DFT results

At the PBEsol, harmonic level, Pm3SnSe2 (space group Immm) shows an upper edge of the PBEsol phonon spectrum of 186 1/cm, a largest imaginary phonon frequency from PBEsol (shown as negative, 0 if none) of 0 1/cm, a lowest non-acoustic phonon frequency at Γ using the PBEsol functional (negative values denote imaginary modes) of 66 1/cm, a Sn-projected mean phonon frequency from PBEsol of 128 1/cm, a PBEsol rms displacement of Sn along one axis at 298 K of 0.083 angstrom and a PBEsol rms displacement of Sn along one axis at 0 K of 0.0362 angstrom.

At the PET-OMat-S (machine-learned potential) level, the (11-20) surface plane of CdSiAs2 (space group R3m) (4.2 Å film) shows a surface energy σ of 0.21 J/m2.

At the PBE+D3(BJ) level, ZnTe (space group F-43m) (+0.8% biaxial strain in the (001) plane) (remark: without LO-TO splitting) shows a highest optical phonon frequency at Γ of 196 1/cm. When unstrained ZnTe (zinc blende, F-43m) is measured, the highest zone-centre phonon is 177 cm⁻¹ (single crystal, 300 K, off-resonance Raman).

According to DFT-r2SCAN, Ti3VC2Sb2 (space group P3m1) has a ΔEf of -0.68 eV/atom.